DFT results

Calculations on a Si–C defect pair (Si(Hf)–C(O)) in monoclinic hafnium(IV) oxide with HSE06 (remark: C_O–Si_Hf(+6) has rearranged away from the named sites; C_O–Si_Hf(+6) may not be converged) yield a (6+/4+) thermodynamic transition level above the valence band edge of 1.88 eV and a (6+/4+) thermodynamic transition level below the conduction band edge of 3.80 eV.
Calculations on CrNb2 (#140) with HSE06 yield an enthalpy of formation of 0.61 eV/atom.
Calculations on Ti3VC2Si2 (P3m1) with MACE-MPA-0 (machine-learned potential) yield a Voigt–Reuss–Hill shear modulus of 106.0 GPa, a Young's modulus E in the Hill approximation of 262.8 GPa, an elastic constant C11 of 311.6 GPa, an elastic constant C12 of 121.3 GPa, an elastic constant C13 of 101.2 GPa and an elastic constant C33 of 254.6 GPa.
Calculations on α-NiK3O2 with r²SCAN yield a main component Vzz of the EFG tensor at Ni of -16.5 ×10²¹ V/m², an electric field gradient asymmetry η at the nickel nucleus of 0.99, a magnitude of the Ni quadrupole coupling constant of 64.6 MHz, a highest nuclear quadrupole resonance frequency of nickel of 37.2 MHz, a main component Vzz of the EFG tensor at O of -4.13 ×10²¹ V/m² and an electric field gradient asymmetry η at the oxygen nucleus of 0.22.
With HSE06, we obtain for CuUBr6 (C2) a calculated Eg (direct) of 1.84 eV.
Calculations on Cs3Ge2Br4Cl3 (Imm2) with r²SCAN+rVV10 yield a hull distance of 14 meV atom⁻¹, a cohesive energy (E_coh) of 3.20 eV/atom and a theoretical density of 3.94 g/cm3.
Calculations on RuLaNaH6 (#216) with PBEsol yield an enthalpy of formation of -0.55 eV/atom.
With MACE-MPA-0 (machine-learned potential), we obtain for Ga2CuAsSe2 (#36) (remark: without LO-TO splitting) a highest-frequency Γ mode without LO–TO splitting of 237 cm⁻¹.
Calculations on zinc-blende GaAs (F-43m) with HSE06+D3 yield a cell volume per atom of 22.1 A^3/atom. When it is measured, the volume is 22.59 Å³/atom (diffraction).
Calculations on substitutional Br on the S site (Br(S)) in Zn2P2S6 (zinc hexathiohypodiphosphate) (#12) (lattice site 8j, frac. coords. 0.25 0.33 0.25, grown under conditions where the defect forms most readily) with r²SCAN+rVV10 with HSE06 band edges (remark: further charges may be stable) yield a defect formation enthalpy with the Fermi energy at midgap of 1.59 eV.
With r²SCAN, we obtain for Cs5AuCl4 (I4/mmm) an enthalpy of formation of -1.86 eV/atom.
Calculations on Mg2CaH6 (#123) with PBEsol yield a lowest zone-center optical phonon frequency (negative if imaginary) of 158.5 cm⁻¹, an average high-frequency dielectric constant of 4.034, an isotropically averaged refractive index n(λ → ∞) of 2.009 and an extraordinary minus ordinary refractive index of -0.146.